## Ni12ZnIn3 (P4/mmm)
r2SCAN meta-GGA results
volume: 12.2 Å³ per atom

## BaMg2GaSi (I4mm)
r2SCAN meta-GGA results
volume: 24.8 Å³ per atom

## monoclinic Al₄Se₃S₂ (C2/m)
DFT (PBEsol) results
volume: 19.3 Å³ per atom

## Ca3SiO5 (P-43m)
DFT (PBEsol) results
volume: 13.4 Å³ per atom
expt.: Ca3SiO5 (Cm): volume 13.36 Å³/atom (diffraction)